DFT results

| Compound | Space group | Method | Bulk modulus [GPa] | measured |
|---|---|---|---|---|
| monoclinic hafnium oxide | P2<sub>1</sub>/c, #14 | r²SCAN | 195 | bulk modulus 195 GPa (X-ray diffraction under pressure) |
| CaSn(CO<sub>3</sub>)<sub>2</sub> | R-3, #148 | r²SCAN | 72.6 | - |
| LiAsF<sub>6</sub>·H<sub>2</sub>O | Imma, #74 | r²SCAN | 23.9 | - |
| Dy<sub>2</sub>GeO<sub>5</sub> | C2/c, #15 | r²SCAN | 74.1 | - |